At the r2SCAN+rVV10 level, Sc3BO6 (space group Cmc21) shows a net magnetic moment of 0.00 μB per atom. At the r²SCAN level, CoLaAsN (space group P4/nmm) shows a field gradient Vzz (La) of -7.10 ×10²¹ V/m², a field gradient's asymmetry (La) of 0.00, a quadrupole coupling size (La) of 35.4 MHz, a highest NQR line (La) of 7.58 MHz, a field gradient Vzz (Co) of -2.55 ×10²¹ V/m² and a field gradient's asymmetry (Co) of 0.00. According to r2SCAN+rVV10, KAuI4 (potassium tetraiodoaurate) (space group P21/c) has a volume of 38.5 Å³ per atom. When it is measured, the volume is 38.89 Å³/atom (diffraction). At the r²SCAN level, MgNbMn4 (space group F-43m) shows a net magnetic moment of 0.00 μB per atom. At the rVV10 level, AlInSe3 (space group C2/m) (at a pressure of 6 GPa) (remark: without LO-TO splitting) shows a highest zone-center phonon frequency of 392 cm⁻¹. At the r²SCAN level, Ca3SnTe5 (space group I-4m2) shows a volume of 35.8 Å³ per atom. According to r²SCAN, Hf2ON2 (space group P1) has an elastic constant (C45) of 8.2 GPa, an elastic constant (C46) of 0.5 GPa and an elastic constant (C56) of -0.3 GPa. According to TM, In3Ga2PSb4 (space group Imm2) (remark: doubtful: it includes the strain energy of another functional's geometry) has a formation energy of -0.04 eV per atom. According to r2SCAN with HSE06 band edges, substitutional Ge on the Ga site in cubic gallium arsenide (defect formation energy minimized over growth conditions) (remark: further charges may be stable) has a formation energy with Fermi level at valence band top (charge +1) of -0.32 eV, a formation energy with Fermi level at valence band top (charge 0) of 1.03 eV and a formation energy with Fermi level at valence band top (charge -1) of 2.92 eV. According to r²SCAN, the (101) surface of Bi2FeO6 (space group P42/mnm) (ending in FeO over O) has a work function of 6.63 eV. According to HSE06, ErTbI6 (space group C2) (remark: 4f levels left out) has a calculated least direct gap of 3.55 eV, a calculated band gap with spin-orbit coupling of 3.23 eV and a calculated least direct gap with spin-orbit coupling of 3.41 eV. According to CAM-B3LYP, substitutional Co on the Cu site in Cu2AgPSe4 (space group I-42m) (sublattice concentration 1/8) (remark: doubtful) has a calculated widest gap near the Fermi level of 2.998 eV and a calculated gap between filled and empty levels of 2.998 eV. According to r²SCAN, Ag2YSi2 (space group I4/mmm) has a permittivity at 633 nm (ε1) of 0.64 and a permittivity at 633 nm (ε2) of 16. According to r2SCAN+U, CsFeS2O8 (space group P-3m1) has an electron mass (in the ab plane) of 2.5 m_e. According to r2SCAN+U, VCrF5 (space group C2/c) has a net magnetic moment of 0.00 μB per atom. Experimentally, VCrF5 (C2/c) has a saturation moment per atom of 0.123 μB. According to r2SCAN+rVV10, SnTiTe3 (space group Pnma) has a calculated band gap of 0.00 eV. At the r²SCAN level, Ca3Au4In2Ga2 (space group P-3m1) shows a bulk modulus of 62 GPa. According to r2SCAN + SOC, free carriers (electrons) in Ru2SbAs3 (space group Pm) (remark: The undoped crystal's own electrons and holes change the coefficient by 10 μV/K or more up to 10¹⁸ per cm³ at 300 K, up to 10¹⁹ at 600 K and up to 10²⁰ at 900 K, and the second set's often at heavier doping and lower temperature too. Those values, of which some even have their sign reversed, hang on the gap, and on giving electrons and holes the same relaxation time. r2SCAN usually makes a gap too narrow. HSE06 gives these bands a gap of 0.64 eV) has a highest power factor over relaxation time (300 K) of 12 ×10¹⁰ W/(m K² s), a highest power factor over relaxation time (600 K) of 38 ×10¹⁰ W/(m K² s) and a highest power factor over relaxation time (900 K) of 66 ×10¹⁰ W/(m K² s). According to PBEsol, Lu4CSeS (space group Imma) (with the lattice vectors of Y4CSeS) has a density of states within about 0.4 eV of the Fermi level of 0.529 states/eV per atom. At the r2SCAN+rVV10 level, Tl3Mn2VTe6 (space group C2/m) shows an electrons per atom (filled shells, Tl 6s) of 1.8, a band centre from the Fermi level (filled shells, Tl 6s) of -5.28 eV, an electrons per atom (filled shells, Tl 6p) of 1.2, an electrons per atom (filled shells, Mn 3d) of 5.4, a band centre from the Fermi level (filled shells, Mn 3d) of -3.50 eV and an electrons per atom (filled shells, V 3d) of 3.8. At the r²SCAN level, AuMg4 (space group I4/m) shows a states at the Fermi level of 0.33 per eV per atom. At the r2SCAN+U level, VFeF6 (space group R-3) shows a gap slope with pressure of 25.5 meV/GPa, a calculated gap slope with log volume of -0.63 eV, a calculated least direct gap slope with log volume of -0.19 eV, a log moment slope with log volume of -0.02 and a hydrostatic bulk modulus of 24.6 GPa. At the r²SCAN level, RuGe (space group Pm-3m) shows a density of 10.58 g/cm³, a cohesive energy of 5.30 eV/atom and a states at Fermi level of 0.182 per eV per atom. According to rVV10, B2ClBr5 (space group Pm) has a formation energy of -0.81 eV per atom.